| Formula | Symmetry | System | experiment | Theory | Remark | Result |
|---|---|---|---|---|---|---|
| trigonal Zn5Te4Se | P3m1, trigonal | holes | - | r2SCAN + spin-orbit coupling | The undoped crystal's own electrons and holes change the coefficient by 10 μV/K or more up to 10¹⁸ per cm³ at 900 K, and the second set's often at heavier doping and lower temperature too. Those values hang on the gap, and on giving electrons and holes the same relaxation time. r2SCAN usually makes a gap too narrow. HSE06 gives these bands a gap of 1.22 eV | thermoelectric power at 900 K and a carrier density of 1e+18 cm⁻³ 470 μV K⁻¹; thermoelectric power at 900 K and a carrier density of 1e+19 cm⁻³ 333 μV K⁻¹; thermoelectric power at 900 K and a carrier density of 1e+20 cm⁻³ 179 μV K⁻¹; thermoelectric power at 900 K and a carrier density of 1e+21 cm⁻³ 78 μV K⁻¹ |
| TaNbGe4 | C2/m | (110) surface, 9.4 Å film | - | HSE06 | - | theoretical E_gap 0.00 eV |
| CaAuLi3 | I4mm | - | - | MACE-MPA-0 (machine-learned potential) | - | bulk modulus B0 21 GPa |
| tetragonal YCuOSe | P4/nmm, tetragonal | (102) surface, top layer CuO, then Se | - | r²SCAN | - | γ_surf 0.68 J/m2 |
| orthorhombic Sc2S3 | Fddd, orthorhombic | - | optical gap = 2.53 eV (at an unstated temperature, by diffuse reflectance, on a powder) | HSE06 | - | theoretical E_gap 1.99 eV |
| cubic MnAgAuZn | F-43m, cubic | - | - | r2SCAN + spin-orbit coupling | - | orbital moment μL of Mn for spins parallel to the a axis -0.013 μ_B; orbital moment μL of Ag for spins parallel to the a axis 0.004 μ_B; orbital moment μL of Au for spins parallel to the a axis 0.028 μ_B |
| orthorhombic Sr(OH)2 | Pnma, orthorhombic | - | formation enthalpy = -959.4 kJ/mol (298 K) | r²SCAN | - | E_form -1.97 eV per atom |
| tetragonal Sr3Si4 | P4_2/mnm, tetragonal | - | - | r²SCAN | - | effective mass of conduction electrons within the a–b plane 0.65 m_0; effective electron mass in the c direction 1.0 m_0 |
| Pd6ZnAl5 | Immm | - | - | r²SCAN | - | avg. Bader charge (Pd) -1.60 e; avg. Bader charge (Zn) 0.44 e; avg. Bader charge (Al) 1.83 e |
| film of BaMoO3(100) on Ba2ZnO3(001) | - | - | - | r2SCAN+rVV10 | - | shortest interatomic distance across the interface 1.93 Å |
| Hf2BN | P-6m2 | (0001) surface | - | r²SCAN | - | γ_surf 2.62 J/m2 |
| CsAlF4·2H2O | C2/c | - | - | r²SCAN | - | root-mean-square displacement of Cs along one axis at 0 K 0.048 Å; root-mean-square displacement of Al along one axis at 0 K 0.050 Å; root-mean-square displacement of O along one axis at 0 K 0.070 Å; root-mean-square displacement of H along one axis at 0 K 0.129 Å; root-mean-square displacement of F along one axis at 0 K 0.069 Å |
| monoclinic C10H9BrClNO2 | P2_1, monoclinic | at 4 GPa | - | r2SCAN+rVV10+SOC | - | CBM effective mass 2.39 m_0 |
| hexagonal La2O3 | - | zirconium substituting for lanthanum neighboring silicon substituting for lanthanum (Zr_La–Si_La) | - | PBE0 | - | binding energy ((Si_La–Zr_La)^+2 from Si_La^+1 + Zr_La^+1, positive if bound) 0.26 eV |
| C | Fd-3m | C vacancy | - | HSE06 | - | transition level ε(−1/−2) measured from the VBM 4.79 eV; transition level ε(−1/−2) measured down from the CBM 0.52 eV |
| orthorhombic Cu3P4S3Br3 | Pnma, orthorhombic | tellurium substituting for bromine (Te_Br), site 8d at 0.2 0.05 0.84, in equilibrium with the phases into which the crystal would decompose | - | r2SCAN with HSE06 band edges | - | formation energy in the +1 charge state with the Fermi level at the valence band maximum 0.63 eV; formation energy in the 0 charge state with the Fermi level at the valence band maximum 1.02 eV; formation energy in the -1 charge state with the Fermi level at the valence band maximum 2.43 eV |
| ZnSb2O6(100)/RuGe(100) heterostructure | - | - | - | r2SCAN+rVV10 with HSE06 band edges | - | VBO (ZnSb2O6 relative to RuGe) -2.91 eV; CBO (ZnSb2O6 relative to RuGe) -0.64 eV |
| tetragonal ScAgSb2 | P4/nmm, tetragonal | - | - | r2SCAN+rVV10 | - | E_form -0.51 eV per atom |
| orthorhombic BaSc2Te4 | Cmcm, orthorhombic | lead substituting for scandium (Pb_Sc), 1 in 8 | - | r²SCAN | - | a-axis lattice constant 4.384 Å; cell length b 14.13 Å; unit-cell parameter c 15.01 Å; mean dopant–neighbour distance over the 6 closest atoms 3.172 Å; relative change in volume per atom 2.261 % |
| cubic La2Tc2O7 | Fd-3m, cubic | - | - | r²SCAN | - | mass density 6.62 g/cc; energy above the convex hull of competing phases -28 meV per atom; cohesion energy 6.34 eV per atom |
| orthorhombic AgF2 | - | - | - | r2SCAN shifted to the HSE06 gap | - | refractive index na at 589 nm 2.69; RI at 589 nm (along b) 2.91; refractive index n in the crystallographic c direction at λ = 589 nm 1.81 |
| Ca2ScMoO6 | P21/c | - | - | r2SCAN+U | - | bulk modulus B0 164 GPa |
| MnAl2AsO8 | Cmmm | at 300 K | - | r2SCAN+U | - | cutoff frequency for 50% of the phonon heat transport in 100 nm grains 172 cm⁻¹; cutoff frequency for 90% of the phonon heat transport in 100 nm grains 371 cm⁻¹ |
| monoclinic LaCuO3 | P2_1/c, monoclinic | neutral copper-site vacancy (V_Cu), 40-atom cell | - | PBEsol+D3 | - | total spin magnetic moment of the cell 3 μ_B; maximum local spin moment 0.730 μ_B |